Crystal & Space group & System & Theory & Remark & Result & experiment \\
\hline
cubic GaLaF$_6$ & Fm-3m & mobile electrons & HSE06 + spin-orbit coupling & - & highest power factor over relaxation time (300 K) 3.5 ×10¹⁰ W/(m K² s); highest power factor over relaxation time (600 K) 9.7 ×10¹⁰ W/(m K² s); highest power factor over relaxation time (900 K) 17 ×10¹⁰ W/(m K² s) & - \\
C10H8I2N2Pt & C2/c & - & rVV10 & doubtful & mean electron mass 2.73 m_e & - \\
monoclinic TiAsO$_4$ & Cm & - & r2SCAN+U shifted to the HSE06 gap & - & onset of direct absorption at 1 per μm 4.19 eV; theoretical onset above band gap 0.08 eV; onset of direct absorption at 10 per μm 4.35 eV; direct absorption at 589 nm 0.00 per μm; efficiency of an ideal solar cell 0.5 μm thick by direct absorption 0.0 % & - \\
Pt2Mo-type VNi2 & Immm & - & r²SCAN & - & bulk modulus 235 GPa & - \\
hexagonal CuCaP & P-6m2 & - & r²SCAN & - & states at the Fermi level per eV per atom of its element (Ca 3d) 0.34; states at the Fermi level per eV per atom of its element (Cu 3d) 0.081; states at the Fermi level per eV per atom of its element (P 3p) 0.16 & - \\
monoclinic RhYB$_2$O$_6$ & C2/c & - & r²SCAN & - & energy of formation -2.50 eV/atom & - \\
rhombohedral GaRhSrBa & R3m & - & r2SCAN+rVV10 & - & elastic constant (C11) 53.5 GPa; elastic constant (C12) 35.7 GPa; elastic constant (C13) 10.2 GPa; elastic constant (C33) 29.5 GPa; elastic constant (C44) 3.4 GPa; elastic constant (C14) 1.1 GPa & - \\
rhombohedral RuCdF$_6$ & R-3 & - & r²SCAN & doubtful: the run may have ended in a false, metastable or unconverged electronic or spin state & lowest optical phonon at the zone centre (negative if imaginary) -988.1 cm⁻¹ & - \\
tetragonal MnMgGe & P4/nmm & (100) face, 3.8 Å thick & LDA & - & theoretical band gap 0.00 eV & - \\
monoclinic Y$_2$CO & C2/c & - & r²SCAN & - & mean Bader charge (Y) 1.89 e; mean Bader charge (C) -2.26 e; mean Bader charge (O) -1.53 e & - \\
HfMnAl2 & Cmcm & - & r²SCAN & - & nearest neighbours (Mn–Al) 2.52 Å; nearest neighbours (Hf–Mn) 2.77 Å & - \\
cubic Ga$_{12}$RhLa$_4$ & Im-3m & - & r²SCAN & - & volume 20.6 Å³/atom & - \\
tetragonal Al$_3$Ru$_4$Fe & P4/mmm & - & r²SCAN & - & volume 13.2 Å³/atom & - \\
tetragonal Pt$_4$ZrSc$_5$ & P4/mmm & - & r²SCAN & - & permittivity at 633 nm (ε1) -9.1; permittivity at 633 nm (ε2) 11 & - \\
Ti2Se & Pnnm & (100) surface, ending in Se over TiSe & r²SCAN & - & surface energy 1.14 J/m2 & - \\
Sr3MgIn & Cmcm & - & r²SCAN & - & shear modulus 14.4 GPa; Young's modulus 35.0 GPa; Poisson ratio 0.21; density 3.44 g/cm³; hydrostatic bulk modulus 20.5 GPa; universal anisotropy index 0.75 & - \\
V2CrCo & P4/mmm & (110) surface, 4.1 Å film & PBEsol+DMFT & - & largest lasting moment of a d shell in the paramagnet 0.800 μB; largest instantaneous moment of a d shell 2.253 μB; mass enhancement of the quasiparticles 1.594 & - \\
tetragonal GaAuZn$_2$Te$_4$ & I-42m & - & r2SCAN and r2SCAN+rVV10 & signs depend on the cell's orientation & electrons' part of the Pockels coefficient (r41) -5.38 pm/V; electrons' part of the Pockels coefficient (r63) -5.23 pm/V & - \\
Ru2MnGe & Fm-3m & - & MS2 & - & spin moment of Mn 3.05 μB & ordered moment 3.8 μB (for Mn, neutron diffraction) \\
parakeldyshite (ZrNa$_2$Si$_2$O$_7$) & P-1 & - & r2SCAN shifted to the HSE06 gap & - & onset of direct absorption at 1 per μm 6.83 eV; theoretical onset above band gap 0.32 eV; onset of direct absorption at 10 per μm 7.01 eV; direct absorption at 589 nm 0.00 per μm; efficiency of an ideal solar cell 0.5 μm thick by direct absorption 0.0 % & - \\
CeNiB4 & I4/mmm & - & r²SCAN & - & elastic constant (C11) 391 GPa; elastic constant (C12) 112 GPa; elastic constant (C13) 75.1 GPa; elastic constant (C33) 473 GPa; elastic constant (C44) 143 GPa; elastic constant (C66) 166 GPa & - \\
tetragonal Cr$_2$SrAs$_2$ & I4/mmm & - & r²SCAN & - & nearest neighbours (Cr–As) 2.52 Å; nearest neighbours (Sr–As) 3.33 Å & - \\
monoclinic Ba$_2$YbB$_2$O$_6$Cl & P2$_1$/m & at T = 600 K & r²SCAN & - & median free path (heat carriers) 8.7 nm; median speed (heat carriers) 2.1 km/s; median lifetime (heat carriers) 3.1 ps & - \\
monoclinic InSbTe$_3$ & P2$_1$/m & at T = 300 K & r2SCAN+rVV10 & - & frequency below which heat is carried in 100 nm grains (50%) 32 cm-1; frequency below which heat is carried in 100 nm grains (90%) 92 cm-1 & - \\
Rb3Dy2ErO6 & C2/m & - & r²SCAN & - & electrons per atom (filled shells, O 2p) 5.1; band centre from the valence band top (filled shells, O 2p) -1.07 eV & - \\
orthorhombic Ga$_8$In$_3$Ba$_3$ & Immm & - & r²SCAN & - & states at the Fermi level per eV per atom of its element (Ba 5d) 0.36; states at the Fermi level per eV per atom of its element (In 5s) 0.12; states at the Fermi level per eV per atom of its element (In 5p) 0.29; states at the Fermi level per eV per atom of its element (Ga 4s) 0.057; states at the Fermi level per eV per atom of its element (Ga 4p) 0.25 & - \\
MgZnF4 & Pnc2 & - & r²SCAN & - & shear modulus 43.5 GPa; Young's modulus 115 GPa; Poisson ratio 0.32; density 4.16 g/cm³; hydrostatic bulk modulus 106 GPa; universal anisotropy index 0.44 & - \\
CoAl5 & I4/mcm & - & r2SCAN with the coupling to phonons & - & Sommerfeld coefficient γ in r2SCAN, with any correction for spin-orbit coupling 4.30 mJ/(mol K²) & - \\
trigonal CeAgKBr$_6$ & P-31c & - & r2SCAN+rVV10 shifted to the HSE06 gap & - & theoretical onset above band gap 0.11 eV; onset of direct absorption at 10 per μm 2.02 eV; direct absorption at 589 nm 26 per μm; efficiency of an ideal solar cell 0.5 μm thick by direct absorption 16.4 % & - \\
orthorhombic Ga$_3$CoY$_4$ & Pmm2 & - & r²SCAN & - & electrons per atom (filled shells, Y 4d) 2.0; band centre from the Fermi level (filled shells, Y 4d) -1.56 eV; electrons per atom (filled shells, Co 3d) 7.8; band centre from the Fermi level (filled shells, Co 3d) -2.03 eV; electrons per atom (filled shells, Ga 4s) 1.1; band centre from the Fermi level (filled shells, Ga 4s) -6.31 eV & - \\
tetragonal Ga$_2$WTa$_2$ & P4/mbm & - & r²SCAN & - & plasma frequency 2.49 eV; rms Fermi velocity 3.67 ×10⁵ m/s; resistivity times mean free path 31.8 ×10⁻¹⁶ Ω m²; lowest plasma frequency 2.08 eV; highest plasma frequency 2.67 eV; resistivity times mean free path along best axis 29.8 ×10⁻¹⁶ Ω m² & - \\
monoclinic Nb$_4$TaHf & C2/m & - & r²SCAN & - & plasma frequency 6.11 eV; rms Fermi velocity 4.09 ×10⁵ m/s; resistivity times mean free path 5.79 ×10⁻¹⁶ Ω m²; lowest plasma frequency 5.01 eV; highest plasma frequency 6.94 eV; resistivity times mean free path along best axis 4.46 ×10⁻¹⁶ Ω m² & - \\